composition & method & unit-cell volume \\
\hline
MnZn3 (L1_2, Pm-3m, Z = 1, alpha, stable below 320 C) & experiment & 57.07 Å³, or 14.27 Å³ per atom \\
NaZn(OH)3 (P42bc, Z = 8, 190 K) & experiment & 623.6 Å³, or 9.74 Å³ per atom \\
YMnO3 (hexagonal, P63cm, 30 atoms per cell) & experiment & 370.7 Å³, or 12.36 Å³ per atom \\
Pd (fcc, Fm-3m, 4 atoms per cell) & experiment & 57.96 Å³, or 14.49 Å³ per atom \\
CaAgAs (hexagonal ordered-Fe2P type, P-62m, 9 atoms per cell, 300 K, powder XRD) & experiment & 192.5 Å³, or 21.38 Å³ per atom \\
EuZn2As2 (trigonal layered, P-3m1, 5 atoms per cell, single crystal, single-crystal X-ray diffraction) & experiment & 110.1 Å³, or 22.02 Å³ per atom \\
P2S2O3 (I-4c2, 56 atoms per cell, diffraction) & experiment & 1113 Å³, or 19.88 Å³ per atom \\
Ba2Mn2Sb2O (P63/mmc, Z = 2, diffraction) & experiment & 385 Å³, or 27.50 Å³ per atom \\